Ca2PI (#166) by HSE06@PBE => calculated lowest direct band-gap energy E_dir 2.775 eV
BaPbHf2O6 (#123), biaxially strained by +0.75% in the (110) plane by GGA-PBEsol => calculated lowest direct band-gap energy E_dir 3.510 eV
zinc-blende beryllium sulfide (#216), under an applied pressure of 3 GPa by HSE06@PBE => calculated lowest direct band-gap energy E_dir 6.845 eV
zinc-blende CdSe (F-43m) by PBE+D3(BJ) => calculated lowest direct band-gap energy E_dir 0.505 eV; vs lab value: band gap = 1.7 eV (zincblende, 300 K)
LiInO2 (P63/mmc) by HSEsol => calculated lowest direct band-gap energy E_dir 3.279 eV
zinc-blende CdS (F-43m), -1% uniaxial strain along [111] by HSE06 => calculated lowest direct band-gap energy E_dir 1.730 eV; vs lab value: unstrained CdS (sphalerite, F-43m): band gap = 2.42 eV (298 K)
fluorite-type strontium chloride (#225), ε_[111] = -3%, uniaxial by HSE06@PBE => calculated lowest direct band-gap energy E_dir 6.844 eV; vs lab value: unstrained SrCl2 (Fm-3m): band gap = 7.5 eV (Cl K and L2)
Bi2Se2Te, sheet, two layers, turned 180°, Se over Te by HSE06@PBE => calculated lowest direct band-gap energy E_dir 1.237 eV
wurtzite aluminum nitride, (0001) in-plane biaxial strain of +2%, no out-of-plane cell relaxation by HSE06@PBE => calculated lowest direct band-gap energy E_dir 5.040 eV; vs lab value: unstrained AlN (wurtzite, P63mc): band gap = 6.2 eV (298 K)
lithium aluminate (LiAlO2) (#92), (001) facet, 4.7 Å thick layer by HSE06@PBE => calculated lowest direct band-gap energy E_dir 5.114 eV
cubic barium titanate by GW (G0W0 from PBE) => calculated lowest direct band-gap energy E_dir 3.158 eV; vs lab value: band gap = 3.41 eV (thermal gap from high-temperature equilibrium conductivity (above 600 C), conductivity minimum vs PO2)
SnSi2 (#44), (010) facet, H-terminated 6.1 Å slab by r²SCAN => calculated lowest direct band-gap energy E_dir 1.302 eV
ordered CdS0.75Se0.25 (#156), biaxially strained by -1% in the (0001) plane by B3LYP => calculated lowest direct band-gap energy E_dir 1.857 eV
zinc oxide (ZnO) (#216), (111) in-plane biaxial strain of +4.5%, no out-of-plane cell relaxation by GW (G0W0 from PBE) => calculated lowest direct band-gap energy E_dir 1.417 eV; vs lab value: unstrained ZnO (zinc blende, F-43m): band gap = 3.27 eV
zinc-blende aluminum phosphide (#216) by RPBE => calculated lowest direct band-gap energy E_dir 3.029 eV; vs lab value: smallest direct gap = 3.6 eV (cubic, 4.2 K, at Γ point)
Bi2Te2Se (#166) by HSEsol => calculated lowest direct band-gap energy E_dir 0.321 eV; vs lab value: band gap = 0.3 eV